Calculated properties

Compound, Space group, System, measured, Method, Result
Fe3CuAl4, I4/mmm, -, -, DFT-r2SCAN, total magnetic moment per atom 0.24 μ_B/atom
L12 FePd3, -, -, "a = 3.854 Å (ordered AuCu3 type, 296 K, X-ray powder diffraction)", vdW-DF-cx, lattice constant a 3.837 angstrom
BaSnI4, C2/m, -, -, r2SCAN+rVV10, V_zz(Ba) 4.10 ×10²¹ V/m²; (V_xx − V_yy)/V_zz at the Ba site 0.92; modulus of the barium nuclear quadrupole coupling e²Qq/h 23.4 MHz; highest zero-field quadrupole resonance frequency of the Ba nuclei 13.3 MHz; V_zz(Sn) -2.16 ×10²¹ V/m²; (V_xx − V_yy)/V_zz at the Sn site 0.85
MgPd2As, Cmcm, "(001)-oriented surface, 14.4 Å film", -, DFT-r2SCAN, E_surf 1.34 J/m²